Computed values

Calculations on melt-quenched amorphous Hf29.3Zr6.6Y2.7O32.5N28.9 with r2SCAN+rVV10 (remark: a learned potential made the glass) yield a material density of 8.96 g cm⁻³. With PBEsol, we obtain for CsRbGeBr3Cl (I4mm, No. 107) an elastic Debye temperature θD of 142.4 K. Calculations on Sn4S7Se (R3m, No. 160) with PET-OMat-S (machine-learned potential) yield a minimum optical phonon frequency ω_min at the Γ point (imaginary modes negative) of 61.37 cm^-1, a lattice thermal conductivity at 300 K, averaged over x, y and z of 4.748 W/mK, an in-plane (⊥ c) lattice thermal conductivity at 300 K of 4.614 W/mK, a κph ∥ c at 300 K of 5.018 W/mK and a mean phonon thermal conductivity κph at 300 K, excluding phonon-isotope scattering of 4.819 W/mK. With WC, we obtain for NiHgF6 (R-3, No. 148) a minimum optical phonon frequency ω_min at the Γ point (imaginary modes negative) of 102.5 cm^-1. Calculations on La2GaSe (R-3m, No. 166) with r2SCAN yield an E_form of -1.39 eV per atom. Calculations on Zn2Fe3CrO8 (R-3m, No. 166) with r2SCAN+U yield a mean force-constant self-term for Zn of 161 N/m, a mean force-constant self-term for Fe of 251 N/m, a mean force-constant self-term for Cr of 343 N/m and a mean force-constant self-term for O of 210 N/m. Calculations on Ag5SbS4 (Cmc21, No. 36) (at the r²SCAN equilibrium geometry) with PBE0 yield a calculated band-gap energy of 2.21 eV. Experiment gives it a band gap of 1.62 eV (stephanite, powder, diffuse reflectance spectroscopy). Calculations on Li4Sn3O8 (R-3m, No. 166) with r2SCAN yield an occupation n_5s per Sn atom of 0.7, a tin 5s band centre (filled states only, valence band top at zero) of -5.84 eV, an occupation n_5p per Sn atom of 0.9, a tin 5p band centre (filled states only, valence band top at zero) of -3.32 eV, an occupation n_2p per O atom of 5.1 and an oxygen 2p band centre (filled states only, valence band top at zero) of -1.83 eV. Calculations on WMo11 (Immm) with r2SCAN yield a DOS at EF with SOC of 0.52 per eV per atom. With r2SCAN+rVV10, we obtain for PdSe6Br2 (P-1) (at 600 K) a Λ_median of heat-carrying phonons of 6.1 nm, a median group velocity of heat-carrying phonons of 1.6 km/s and a median lifetime of heat-carrying phonons of 3.5 ps. With r2SCAN, we obtain for NiTi3S6 (P-31c, No. 163) a Curie point Tc of 190 K, a T_ord (mean field) of 244 K, a Weiss temperature of -167 K and a total magnon bandwidth W_mag of 263 meV. With PBEsol, we obtain for BaCa8P6 (R-3, No. 148) a mean high-frequency relative permittivity of 7.305 and an orientationally averaged refractive index in the long-wavelength limit of 2.703. Calculations on CoAl5 (P-3m1) with optB88-vdW yield an electronic density of states near the Fermi level (within about 0.2 eV) of 0.457 states/eV per atom, a spin polarization near the Fermi level of -15.26 % and a maximum atom-resolved spin moment of 0.505 μB. Calculations on EuCO2Cl (C2/m) with r2SCAN yield a calculated smallest direct band-gap energy Eg,dir of 0.14 eV. Calculations on MoNiPt2 (I4/mmm, No. 139) with r2SCAN yield a magnetic polarization J of 0.072 T and a P(EF) of 8 %. Calculations on RbBaMoF6 (P-31c, No. 163) with HSE06 yield a calculated band-gap energy of 4.07 eV. Calculations on TaVSn2 (I4mm, No. 107) (at 3 gigapascals) with r2SCAN yield a relative volume change of -2.489 %. With r2SCAN+rVV10, we obtain for BaCaCdSe3 (Cmcm, No. 63) a minimum cadmium–selenium bond distance d_min of 2.60 Å, a minimum calcium–selenium bond distance d_min of 2.97 Å and a minimum barium–selenium bond distance d_min of 3.28 Å. Calculations on the tetragonal BiOF(001)/cubic Cs2PtCl6(100) interface with r2SCAN+rVV10 yield a work of separation of 0.18 J m⁻², a smallest cross-interface atomic separation of 3.16 Å and an interfacial dipole shift of 0.11 eV. Calculations on the (10-10) surface of La2NiPd3Ga2 (P3m1, No. 156) (terminated by half a layer of Ga over LaPd2) with r2SCAN yield a work function of 3.91 eV. Calculations on melt-quenched amorphous Sb-Se-Ge (32 at.% Se and 31 at.% Ge, balance Sb) with r2SCAN+rVV10 (remark: a learned potential made the glass; its conductivities tend to be high) yield a k_min(300 K) in the Cahill-Pohl model of 0.34 W/mK, a high-temperature minimum thermal conductivity (Cahill model) of 0.35 W/mK, a compressional wave velocity of 2.78 km/s and a shear wave speed of 1.54 km/s. With r2SCAN, we obtain for the (110) surface of Ni5Ga4Al (P4/mmm, No. 123) (d_slab = 4.1 Å) a specific surface energy of 1.38 J m⁻². Calculations on ScTaNb2C4 (P2/m, No. 10) with r2SCAN yield a single-crystal elastic constant C44 of 225 GPa, a single-crystal elastic constant C55 of 224 GPa, a single-crystal elastic constant C66 of 208 GPa, a single-crystal elastic constant C15 of -30.4 GPa, a single-crystal elastic constant C25 of 28.7 GPa and a single-crystal elastic constant C35 of -4.2 GPa. Calculations on the (132) surface of CsBaI3 (Cmcm, No. 63) with r2SCAN+rVV10 (remark: perhaps lowered by a distortion) yield a specific surface energy of 0.27 J m⁻².